Simulation summary

Task: estimate the HSE06+D3 result for SbSBr (C2/m, #12) (at 4 GPa).
Answer: calculated band gap 1.90 eV
Experimentally, SbSBr (Pnma) at ambient pressure has an optical gap of 2.2 eV (approximate, light absorption).

Task: estimate the hybrid DFT (HSE06) result for Sn substituting for Sb (Sn_{Sb}) in cubic CsK2Sb.
Answer: transition level above valence band (+1/0) 0.41 eV, transition level below conduction band (+1/0) 1.36 eV, transition level above valence band (0/-1) 1.13 eV and transition level below conduction band (0/-1) 0.64 eV

Task: estimate the DFT (r2SCAN) result for Pt3Cu3Al2 (Pmmm, #47).
Answer: formation energy -0.62 eV per atom

Q: What does DFT (r2SCAN) give for Ca2GeP2 (Cmc21, #36)?
A: The energy above hull is 89 meV/atom, the cohesive energy is 3.90 eV/atom and the density is 3.17 g/cm³.

Task: estimate the r²SCAN with HSE06 band edges result for Tm on Cu's site in chalcopyrite CuGaSe2 (in the growth that favours it most) (remark: further charges may be stable).
Answer: formation energy with Fermi level at valence band top (charge +2) 1.04 eV, formation energy with Fermi level at valence band top (charge +1) 2.35 eV and formation energy with Fermi level at valence band top (charge 0) 3.66 eV

Q: What does MACE-MPA-0 (machine-learned potential) give for AuGaS2 (P42/m, #84)?
A: The shear modulus (Hill average) is 6.69 GPa, the Young's modulus (Hill average) is 15.88 GPa, the elastic constant C11 is 18.42 GPa, the elastic constant C12 is -3.44 GPa, the elastic constant C13 is 3.22 GPa and the elastic constant C33 is 45.35 GPa.

Q: What does r²SCAN+rVV10 give for RbMnTe2 (I-4m2)?
A: The site moments (Mn) is 4.13 μB and the site moments (Te) is -0.14 μB.

Task: estimate the DFT (r2SCAN) result for SrMgZn2Ga (Imm2).
Answer: elastic constant (C11) 70.9 GPa, elastic constant (C12) 31.0 GPa, elastic constant (C13) 43.0 GPa, elastic constant (C22) 77.0 GPa, elastic constant (C23) 36.8 GPa and elastic constant (C33) 68.2 GPa

Q: What does r²SCAN+rVV10 give for R-3m HgIn(11-20) on Fm-3m TaN(100)?
A: The work of separation is 1.47 J/m², the shortest distance across is 2.87 Å and the contact potential is 1.05 eV.

Task: estimate the DFT (r2SCAN) result for AgZnAsS3 (Cc, #9).
Answer: hydrostatic bulk modulus 45.3 GPa

Q: What does r²SCAN+rVV10 give for a tetragonal InGaSb2 (001) [zincblende (100)]/cuprite Cu2O (110) junction?
A: The shortest distance across is 2.21 Å.

Task: estimate the DFT (r2SCAN) result for NH4Ge3O4(BO4) (P-1, #2).
Answer: elastic constant (C24) 19.1 GPa, elastic constant (C25) -7.4 GPa, elastic constant (C26) -11.5 GPa, elastic constant (C34) 0.6 GPa, elastic constant (C35) -21.4 GPa and elastic constant (C36) -2.3 GPa

Task: estimate the r²SCAN+rVV10 result for Ba2SrAl2As4 (C2/m, #12) (at 600 K).
Answer: median speed (heat carriers along the best direction) 1.4 km/s and median lifetime (heat carriers along the best direction) 4.2 ps

Q: What does r²SCAN+SOC give for KAgAcScSe4 (P2/m, #10)?
A: The formation energy is -1.61 eV per atom.

Task: estimate the r²SCAN+rVV10 with HSE06 band edges result for Sr-terminated orthorhombic perovskite-type SrHfO3 (010) covered by TiAl (101).
Answer: electron barrier 1.17 eV

Q: What does DFT (r2SCAN) give for IrPd2Zn4 (I4/mmm, #139)?
A: The width of hyperbolic range is 0.00 eV and the mean interband ε2 from 800 to 2500 nm is 16.

Task: estimate the hybrid DFT (HSE06) result for VMoP2 (P-3m1, #164) (remark: without LO-TO splitting).
Answer: highest zone-center phonon 464 cm⁻¹

Q: What does r²SCAN+U give for Ba2CoO4 (Cmcm, #63)?
A: The largest spin moment within a sphere is 2.92 μB.
Measurements on Ba2CoO4 (P21/c) find an ordered moment of 2.69 μB (for Co, at 5 K, by neutron diffraction, on a single crystal).

Task: estimate the r²SCAN with HSE06 band edges result for an epitaxial ZrO2/Si (001) stack, with 2 added O atoms (remark: this method failed its lab check).
Answer: hole barrier 3.67 eV and photoemission threshold 1.36 eV

Task: estimate the DFT (r2SCAN) result for NiRh2Zn8 (Immm, #71).
Answer: absorption of a small sphere in water (400 to 700 nm) 20 μm²/μm³ and absorption of a small sphere in water (700 to 1350 nm) 5.3 μm²/μm³

Q: What does DFT (r2SCAN) give for PbMgF6 (R-3, #148)?
A: The rms displacement along one axis at 0 K (Pb) is 0.032 Å, the rms displacement along one axis at 0 K (Mg) is 0.052 Å and the rms displacement along one axis at 0 K (F) is 0.067 Å.

Q: What does SOGGA give for Mg substituting for Ag (Mg_{Ag}) (site 1 of 2) in Ag6InSb (P-6m2, #187) (1 in 18)?
A: The density of states within about 0.4 eV of the Fermi level is 0.293 states/eV per atom.

Q: What does DFT (LDA) give for Y3GaO (Pm-3m, #221)?
A: The density of states within about 0.2 eV of the Fermi level is 0.469 states/eV per atom.

Q: What does DFT (r2SCAN) give for SrLaGa3O7 (Cmm2, #35) (at 300 K)?
A: The lattice thermal conductivity is 1.5 W/(m K), the isotopically pure lattice thermal conductivity is 1.5 W/(m K), the lattice thermal conductivity in 100 nm grains is 1.4 W/(m K), the lattice thermal diffusivity is 0.67 mm²/s, the isochoric heat capacity is 2.25 MJ/(m³ K) and the heat capacity weighted anharmonic linewidth percent of frequency is 4.7.